[r2SCAN+rVV10] amorphous Si₀.₇₁P₀.₂₉O₂.₁₄₅ (remark: a learned potential made the glass; this method failed its lab check; its conductivities tend to be low): Allen-Feldman thermal conductivity at 600 K = 0.959 W/m·K
[r²SCAN] NiPdZnGa (P4mm): formation energy = -0.44 eV atom⁻¹
[r²SCAN] SrCaMgSi2O7 (P21), at 300 K: cubic anharmonicity of the forces at classical thermal amplitudes as a percentage of the harmonic term = 14, four-phonon percentage of the total scattering rate of heat-carrying phonons = 17, coherence contribution to lattice thermal conductivity in percent = 48
[r²SCAN] CaScPt₂ (P4/mmm): plasma energy ħω_p along a = 6.3 eV, plasma frequency ωp along c = 6.3 eV
[r2SCAN+SOC] Rb2CuCl3 (Pnma), holes (remark: The holes are so heavy that they may hop rather than move in bands, which the calculation assumes): thermoelectric power (TEP) at 300 K with doping of 1e+18 per cubic centimetre = 758 μV K⁻¹, thermoelectric power (TEP) at 300 K with doping of 1e+19 per cubic centimetre = 560 μV K⁻¹, thermoelectric power (TEP) at 300 K with doping of 1e+20 per cubic centimetre = 361 μV K⁻¹, thermoelectric power (TEP) at 300 K with doping of 1e+21 per cubic centimetre = 158 μV K⁻¹
[HSE06] Na₂RaSn (Pmmn): theoretical band-gap energy = 0.00 eV
[r²SCAN] Co₂B (dicobalt boride) (I4/mcm), dilute oxygen-on-boron substitution: solution energy referenced to the solute chemical potential at saturation = 5.13 eV, volume change ΔV = 3.5 Å³ per solute atom, impurity magnetic moment = 0.2 μ_B
[WC] Ca₂Ni₃CuSi₂ (P3m1): electronic density of states near the Fermi level (within about 0.4 eV) = 0.506 states/eV per atom
[r²SCAN] Fe(Sn₀.₇₅Zr₀.₂₅)₂ (I4/mcm), random substitutional alloy: ΔH_mix = -106.3 meV atom⁻¹, interaction parameter Ω = -0.851 eV per shared site, crystallographic density Dx = 8.11 g/cm³, unit-cell volume increase over the Vegard value = -0.4 %
[r2SCAN+rVV10] rhombohedral MoB₂ (011̄2) deposited on cubic Nb₃Pt (100), coincidence cell 2: work of separation = 4.68 J/m^2, minimum distance across the interface d_min = 2.25 angstrom, contact potential Vc = 0.485 eV
[r2SCAN with HSE06 band edges] hexagonal InGaO₃, silicon-on-gallium substitution, at the allowed chemical potentials that minimize its formation energy: energy of defect formation with the Fermi level at the gap centre = -0.64 eV
[HSE06] Rb₂PuCl₆ (P6₃mc): theoretical Eg^dir = 2.78 eV
[r²SCAN] NH4BPO4F (P213), (110) surface, ending in H over H, half a plane of N2O2, 3 H and NH2BPO2F: surface energy per unit area = 0.54 J/m^2
[r²SCAN] CaHf₃C₂N₂ (P6₃/mmc): net magnetization = 0.00 Bohr magnetons per atom
[r²SCAN] Nb₂NiPd (P4/mmm): principal EFG component Vzz at the Nb site = -1.76 ×10²¹ V/m², ηQ(Nb) = 0.00, magnitude of CQ(Nb) = 13.6 MHz, maximum niobium nuclear quadrupole resonance (NQR) frequency = 2.27 MHz, principal EFG component Vzz at the Ni site = -2.00 ×10²¹ V/m², ηQ(Ni) = 0.00
[r²SCAN] AgAlSnSe₄ (Imma), silicon-on-aluminum substitution, 1 in every 4 substituted: lattice constant a = 7.659 angstrom, lattice constant b = 7.954 angstrom, c-axis length = 11.08 angstrom, average distance from the impurity site to the 6 nearest atoms = 2.531 angstrom, relative variation of the volume per atom = -0.051 %
[rVV10] AuH₄WNS₄ (I4̄): frequency of the lowest Γ-point optical mode (negative values denote imaginary frequencies) = -180.9 1/cm
[PET-OMat-S (machine-learned potential)] Al₄BiAs₂ (P1) (remark: without LO-TO splitting): maximum zone-center phonon frequency (no LO-TO splitting) = 361 1/cm
[r²SCAN] Co₂Ni (Pnma): net magnetization = 1.45 Bohr magnetons per atom
[r²SCAN] MnPd₈Ge₂ (Cm): 4p-projected electron count per Ge site in the occupied bands = 2.7, band center ε_4p − EF of occupied Ge states = -4.23 eV
[r²SCAN] Sc₆TeSe₃ (P2₁/m): average volume per atom = 22.4 Å^3/atom
[r²SCAN] AuCu (Pm3̄m), at the lattice parameters of PdCu: incompressibility = 251 GPa [measured: unstrained AuCu (alloy, Fm-3m): bulk modulus = 163 GPa ((C11+2C12)/3 from measured elastic constants)]
[r2SCAN+U] Al₂CrO₅ (Cmcm): m*h,∥c = 1.5 m_e, effective mass of holes in the a direction = 5.5 m_e, hole effective mass along b = 8.4 m_e
[r2SCAN+D3(BJ)] Sc₂SiGeSe₆ (R3), -3% biaxial strain parallel to (0001): frequency of the lowest Γ-point optical mode (negative values denote imaginary frequencies) = 85.84 1/cm